When BaSrPb4Te6 in C2/m ([010] axis strained by -3.6%, remaining dimensions unchanged) is calculated with hybrid DFT (HSE06), the theoretical smallest valence-to-conduction band gap at the same k-point is 1.743 eV.
We ran r2SCAN+rVV10 on Mg2Ge3O8 in C2/m and found that its crystal density is 4.91 g cm⁻³, its decomposition energy ΔEd (compound minus competing phases) is 39 meV/atom and its E_coh is 5.22 eV/atom.
When Li15Ta16O48 in R3 is calculated with DFT (r2SCAN), the crystal density is 7.42 g cm⁻³.
When Mg2Sn2AsP3 in C2 is calculated with r2SCAN+rVV10, the bulk modulus B is 62 GPa.
When LaBi3Te6 in P2_1/m is calculated with r2SCAN+rVV10, the formation energy is -0.65 eV/atom.
We ran r2SCAN+D3 on tetragonal CsAuCl3 perovskite in I4/mmm and found that its formation energy is -1.31 eV/atom.
When Rb4Ac3PuO8 in R-3m is calculated with DFT (r2SCAN), the hull distance is 23 meV/atom, the E_coh is 5.19 eV/atom, the crystal density is 7.01 g cm⁻³ and the SOC-corrected formation energy is -2.711 eV/atom.
We ran DFT (r2SCAN) on Sr3V2H2O5 in Immm (at T = 600 K) and found that its frequency at which the normalised accumulated lattice thermal conductivity for 100 nm crystallites reaches 50% is 101 cm⁻¹ and its frequency at which the normalised accumulated lattice thermal conductivity for 100 nm crystallites reaches 90% is 493 cm⁻¹.
When the (01-12) facet of Sn5Te6 in R-3m (top layer Sn, then Te, Te, Te, Sn, Sn and Sn) is calculated with r2SCAN+rVV10, the outward displacement of the outermost Sn atoms relative to the slab centre is -0.17 Å.
We ran DFT (r2SCAN) on the (100) facet of Y3Pt in Pnma (film 3.5 angstroms in thickness) and found that its avg. NN distance rNN is 2.845 Å, its height difference between the highest and lowest nuclei in the film is 3.069 Å and its shortest interatomic contact is 2.810 Å.
When Mg5In3 in Fmmm is calculated with DFT (r2SCAN), the formation energy is -0.12 eV/atom.
When the (110) surface of B2 ZrCo in Pm-3m (ending in ZrCo over ZrCo) is calculated with DFT (r2SCAN), the Co magnetic moment (topmost sites, within atomic spheres) is 1.21 μ_B.
When the (111) surface of Ni2TiSn in Fm-3m (ending in half a plane of Sn over Ni) is calculated with DFT (r2SCAN), the mean in-plane tensile surface stress is 3.2 N/m.
We ran DFT (r2SCAN) on HfSnSi2O7 in C2 and found that its mean net atomic charge of Hf from Bader analysis is 2.78 e, its mean net atomic charge of Sn from Bader analysis is 1.53 e, its mean net atomic charge of Si from Bader analysis is 3.33 e and its mean net atomic charge of O from Bader analysis is -1.57 e.
When Sr3Pt2Au in Cmmm is calculated with DFT (r2SCAN), the ε2^inter(3 eV) is 8.3 and the ε2^inter(5 eV) is 4.7.
When Sc6InS3 in P2_1/m is calculated with DFT (r2SCAN), the NN Sc–S separation is 2.49 Å and the NN Sc–In separation is 2.97 Å.
When a (001) film of TiNiCu2 (thickness ≈ 10 Å, indexed as {001} in the underlying tetragonal cell, Co substituted for the outermost Cu) is calculated with vdW-DF-cx, the electron work function is 3.85 eV.
When interstitial O in CaIn2O4 in Fd-3m is calculated with hybrid DFT (HSE06) (remark: further charges may be stable), the (+1/0) level relative to the valence band maximum is 0.86 eV, the (+1/0) level's depth below the conduction band minimum is 2.70 eV, the (0/-2) level relative to the valence band maximum is 3.01 eV and the (0/-2) level's depth below the conduction band minimum is 0.55 eV.
When Y2Ag2MgGa2 in C2/m is calculated with hybrid DFT (HSE06), the formation energy is -0.44 eV/atom.
We ran r2SCAN+rVV10 on tetragonal HgCdTe2(001) [zincblende (100)] covered by cubic potassium oxide (110) and found that its ideal work of separation is 0.75 J m⁻², its smallest cross-interface atomic separation is 2.13 Å and its interfacial dipole energy is -2.23 eV.
When NaSrAs in P-62m is calculated with HSE06 + spin-orbit coupling, the thermopower S (undoped, a direction, 900 K) is -814 uV/K and the thermoelectric power of the undoped crystal parallel to the c axis at 900 K is -471 uV/K.
When Li4TiO4 (lithium orthotitanate) in Cmcm is calculated with DFT (r2SCAN), the c-axis hole effective mass is 2.2 m_e, the mh* (∥ a) is 6.0 m_e and the b-axis hole effective mass is 11 m_e.
When BaPd3Zn9 in C2/m is calculated with DFT (r2SCAN), the cell volume per atom is 16.8 Å^3/atom.
When C14H14BrFO in P1 is calculated with r2SCAN+rVV10, the mean net atomic charge of C from Bader analysis is 0.09 e, the mean net atomic charge of H from Bader analysis is 0.05 e, the mean net atomic charge of O from Bader analysis is -1.21 e, the mean net atomic charge of Br from Bader analysis is -0.10 e and the mean net atomic charge of F from Bader analysis is -0.69 e.
We ran BEEF-vdW on TiSe (titanium(II) selenide) in P-6m2 and found that its lowest zone-centre optic mode frequency (negative when imaginary) is 251.4 cm⁻¹.
We ran DFT (r2SCAN) on alpha-lanthanum carbide and found that its modulus of rigidity (G) is 38.6 GPa, its Young's modulus is 102 GPa, its Poisson's ratio is 0.32, its crystal density is 5.26 g cm⁻³, its hydrostatic bulk modulus is 93.3 GPa and its elastic anisotropy index Aᵁ is 5.0. Experiment gives it a density of 5.35 g/cm³ (293 K) and a bulk modulus of 76.3 GPa (tetragonal CaC2-type, 300 K, synchrotron powder XRD in diamond anvil cell).
We ran r2SCAN+rVV10 on Ba2UCu2As4 in C2/m and found that its bare plasma frequency ωpl is 1.38 eV, its root mean square (RMS) electron velocity on the Fermi surface is 1.69 ×10⁵ m/s, its figure of merit ρ0λ is 48.7 ×10⁻¹⁶ Ω m², its lowest plasma frequency ωp is 0.71 eV, its maximum plasma frequency is 2.01 eV and its ρλ along the most favorable axis is 26.7 ×10⁻¹⁶ Ω m².
When Cs3RbNa2As2 in P3m1 is calculated with r2SCAN+rVV10, the mean net atomic charge of Cs from Bader analysis is 0.60 e, the mean net atomic charge of Rb from Bader analysis is 0.68 e, the mean net atomic charge of Na from Bader analysis is 0.75 e and the mean net atomic charge of As from Bader analysis is -1.99 e.
When BaCa2MgCu in P4/mmm is calculated with DFT (r2SCAN), the abs. cross section per particle volume (small sphere in water, 400–700 nm) is 38 μm²/μm³ and the abs. cross section per particle volume (small sphere in water, 700–1350 nm) is 7.3 μm²/μm³.
We ran r2SCAN shifted to the HSE06 gap on ZnGe(SO4)3 in R3c and found that its direct absorption edge (α = 1 μm⁻¹) is 5.59 eV, its theoretical absorption threshold measured from the band-gap energy is 0.65 eV, its direct absorption edge (α = 10 μm⁻¹) is 7.15 eV, its α_direct at λ = 589 nm is 0.00 per μm and its η_max of an ideal 0.5 μm thick solar cell (direct transitions only) is 0.0 %.
When Li3Pb2Br7 in Cmc2_1 is calculated with r2SCAN+rVV10, the electron occupation of the 6s subshell per lead atom is 2.0, the mean energy of the filled lead 6s states measured from the valence band edge is -6.37 eV, the electron occupation of the 6p subshell per lead atom is 1.4, the electron occupation of the 4p subshell per bromine atom is 5.5 and the mean energy of the filled bromine 4p states measured from the valence band edge is -1.62 eV.
When SrZn2Ga2 in I4/mmm is calculated with DFT (r2SCAN), the (ρλ)_max (worst transport axis) is 15.1 ×10⁻¹⁶ Ω m².